vdW-DF-C09 run on TiPtS₄ (space group P2/m, monoclinic) finished: calculated min. direct gap = 0.566 eV
DFT (r2SCAN) run on Al₄AsSb₃ (space group R3m, rhombohedral), at the lattice parameters of Ga₄AsSb₃ finished: calculated min. direct gap = 0.885 eV
MN12-SX run on Fr₂NiF₆ (space group Fm3̄m, cubic) finished: calculated min. direct gap = 5.101 eV, median energy of optical excitations = 14.79 eV
MS2 run on Al₄NPAs₂ (space group P4̄2m, tetragonal), +2% (001) biaxial strain finished: calculated min. direct gap = 0.459 eV
HSE12+SOC run on LaO₂ (space group Immm, orthorhombic) finished: calculated min. direct gap = 4.989 eV
hybrid DFT (HSE06) run on KLi₂Sb, (010)-oriented film, ca. 14 Å thick, in the ordered crystal's own setting, outermost Li sites occupied by Na finished: calculated min. direct gap = 0.891 eV
LAK run on Li₂BaSbP (space group I4mm, tetragonal), at the lattice parameters of Li₂BaAsP finished: calculated min. direct gap = 0.471 eV
DFT (r2SCAN) run on SrAl2P2 (space group P63/mmc) finished: calculated min. direct gap = 1.714 eV
hybrid DFT (HSE06) run on LuOF (lutetium oxyfluoride) (space group Pnma, orthorhombic) finished: calculated min. direct gap = 7.127 eV
rVV10 run on Ruddlesden-Popper Ba₂ZrO₄ (space group I4/mmm, tetragonal), -4.5% (001) biaxial strain finished: calculated min. direct gap = 3.311 eV
DD-RSH-CAM+SOC run on CaZrPbO₅ (space group P1̄, triclinic), under uniaxial strain of +2.4% in the [100] direction finished: calculated min. direct gap = 4.167 eV
hybrid DFT (HSE06) run on BeCdZn₂S₄ (space group R3m, rhombohedral), -3% (0001) biaxial strain finished: calculated min. direct gap = 2.611 eV
HSE03 run on Ag₂CdP₂S₆ (space group C2/c, monoclinic) finished: calculated min. direct gap = 2.763 eV, directionally averaged hole effective mass (harmonic mean) = 1.112 m0; vs experiment: band gap 2.49 eV (298 K, diffuse reflectance)
HSE06+D3(BJ) run on Hf₂TiSnS₈ (space group C2/m, monoclinic), 2D form, layer count 1 finished: calculated min. direct gap = 1.670 eV
hybrid DFT (HSE06) run on Mg3S2Se (space group Cc) finished: calculated min. direct gap = 4.068 eV
DFT (LDA) run on PbZn4SeTe4 (space group R3m), on the lattice of CdZn4SeTe4 finished: calculated min. direct gap = 0.821 eV